Calculated properties

[hybrid DFT (HSE06)] KCaI2Br (P1), +2% biaxial strain in the (001) plane: theoretical VBM–CBM gap = 4.97 eV
[DFT (r2SCAN)] RaAl2As2O7 (R32): theoretical min. direct gap (incl. SOC) = 4.92 eV
[revTPSS] ScPdNi4 (F-43m, No. 216), Y-on-Sc substitution (Y_Sc), substitution level 1/4 (remark: doubtful: it includes the strain energy of another functional's geometry): substitution energy = 0.34 eV
[r2SCAN + spin-orbit coupling] AuGeAs (C2, No. 5) (remark: The undoped crystal's own electrons and holes change the coefficient by 10 μV/K or more up to 10¹⁹ per cm³ at 600 K and up to 10²⁰ at 900 K, and the second set's often at heavier doping and lower temperature too. Those values hang on the gap, and on giving electrons and holes the same relaxation time. r2SCAN usually makes a gap too narrow. HSE06 gives these bands a gap of 0.46 eV): relaxation-time-normalized electrical conductivity of the undoped crystal at 300 K = 0.012 ×10¹⁸ per Ω m s, relaxation-time-normalized electrical conductivity of the undoped crystal at 600 K = 0.54 ×10¹⁸ per Ω m s, relaxation-time-normalized electrical conductivity of the undoped crystal at 900 K = 2.7 ×10¹⁸ per Ω m s
[hybrid DFT (HSE06)] GaAm2SbO7 (Imma, No. 74): theoretical VBM–CBM gap = 2.21 eV
[r2SCAN with HSE06 band edges] Ag2Al2SeS3 (C2, No. 5), Mg-on-Al substitution (Mg_Al), growth conditions giving the lowest defect formation energy: defect formation energy of the 0 charge state for EF at the valence band edge = 1.58 eV, defect formation energy of the -1 charge state for EF at the valence band edge = 1.85 eV
[hybrid DFT (HSE06)] Sr3AsClBr2 (P4/mmm, No. 123), (001) plane strained biaxially by +0.5%: strain component in the direction normal to (001) = -0.126 %
[DFT (r2SCAN)] GeHf3O8 (P2/m, No. 10) (remark: doubtful: two programs disagree under PBEsol): direction-averaged CLTE at 300 K = 3.221 ×10⁻⁶ K⁻¹, mean Gruneisen parameter ⟨γ⟩ (300 K) = 0.848
[r2SCAN+U] Ni2Co3O8 (P-1): n(Ni 3d) per atom summed over filled states = 8.1, band center ε_3d − EF of occupied Ni states = -3.27 eV, n(Co 3d) per atom summed over filled states = 7.0, band center ε_3d − EF of occupied Co states = -2.97 eV, n(O 2p) per atom summed over filled states = 4.9, band center ε_2p − EF of occupied O states = -3.63 eV
[r2SCAN with HSE06 band edges] ordered Hf0.875Zr0.125O2 (P-1, No. 2), F-on-O substitution (F_O), 2i position, fractional coordinates 0.24, 0.95, 0.36 (remark: further charges may be stable): ZPL position for hole capture by a center of charge 0 = 4.83 eV, dFC (hole capture, initial charge state 0) = 0.83 eV, average phonon energy ⟨ħω⟩ for hole trapping at a defect of charge 0 = 72 meV, Huang–Rhys factor (lower bound) for hole capture in the 0 charge state = 11.6, classical activation barrier to radiationless hole capture at a centre of charge 0 = 4.82 eV, luminescence band maximum for radiative capture of a hole by the defect with charge 0 = 4.00 eV
[r2SCAN+rVV10] AuAlSe2 (Ibam, No. 72): shear modulus of elasticity = 16.7 GPa, Young's modulus = 41.9 GPa, Poisson's ratio = 0.25, crystallographic density Dx = 6.60 g/cm^3, B = 24.6 GPa, elastic anisotropy index Aᵁ = 1.2
[DFT (r2SCAN)] LaAg3 (Cmcm, No. 63): principal EFG component Vzz at the La site = 4.90 ×10²¹ V/m², ηQ(La) = 0.64, absolute value of the nuclear quadrupole coupling constant of lanthanum = 24.4 MHz, maximum lanthanum nuclear quadrupole resonance (NQR) frequency = 5.00 MHz
[DFT (r2SCAN)] Pd2AuZn (Fm-3m, No. 225): 4d-projected local density of states at the Fermi level per eV per palladium atom = 0.18, 5d-projected local density of states at the Fermi level per eV per gold atom = 0.073, 3d-projected local density of states at the Fermi level per eV per zinc atom = 0.005
[r2SCAN+rVV10] Ru2AgP3 (P4_2/mmc, No. 131): theoretical VBM–CBM gap = 0.00 eV
[r2SCAN+D4] C10H6Br2AgI4N2 (P-1): density of states N(E) averaged over approximately EF ± 0.4 eV = 0.113 states/eV per atom
[r2SCAN with HSE06 band edges] AlGeP (P3m1, No. 156), Al vacancy (V_Al), 1a (0, 0, 0) (remark: further charges may be stable): ε(1+/0) − Ev = 0.42 eV, Ec − ε(1+/0) = 0.87 eV, ε(0/1−) − Ev = 0.74 eV, Ec − ε(0/1−) = 0.55 eV, ε(1−/3−) − Ev = 1.11 eV, Ec − ε(1−/3−) = 0.18 eV
[r2SCAN with HSE06 band edges] wurtzite-stannite Cu2ZnGeS4 (Pmn21), Cu vacancy, in the growth that favours it most: defect formation energy of the 0 charge state for EF at the valence band edge = 0.90 eV, defect formation energy of the -1 charge state for EF at the valence band edge = 0.99 eV
[PET-OMat-S (machine-learned potential)] Ti3Co2PtSi3 (Cm): K0 = 146 GPa
[DFT (r2SCAN)] NaZnHP2O7 (P-1, No. 2), T = 300 K: lattice thermal conductivity = 1.7 W/m-K, monoisotopic lattice thermal conductivity = 1.7 W/m-K, κL at 100 nm grain size = 1.5 W/m-K, phonon thermal diffusivity = 0.70 mm²/s, isochoric heat capacity per unit volume = 2.41 MJ/(m³ K), heat-capacity-weighted relative anharmonic linewidth (% of phonon frequency) = 4.5
[DFT (r2SCAN)] Ho2Si4CN6 (P21/c): shear modulus of elasticity = 110 GPa, Young's modulus = 275 GPa, Poisson's ratio = 0.25, crystallographic density Dx = 5.94 g/cm^3, B = 177 GPa, elastic anisotropy index Aᵁ = 0.26; vs measured: bulk modulus 162 GPa (nitridocarbidosilicate, powder, high-pressure experiment)
[DFT (r2SCAN)] Sc2Co3Si5 (C2/c): K0 = 161 GPa
[DFT (PBEsol)] Li2NbVS4 (P-6m2, No. 187): hole conductivity effective mass (directional harmonic mean) = 0.826 m0, VRH shear modulus G = 63.65 GPa, E_VRH = 153.8 GPa, elastic constant C11 = 201.8 GPa, elastic constant C12 = 51.58 GPa
[rigid-ion Morse (force field)] Mg5Zn2O7 (I4/mmm, No. 139), 5 GPa: mean atomic volume = 9.1 A^3/atom
[r2SCAN+U] Ca2TiReO6 (P2_1/m, No. 11): effective mass of electrons = 3.30 m0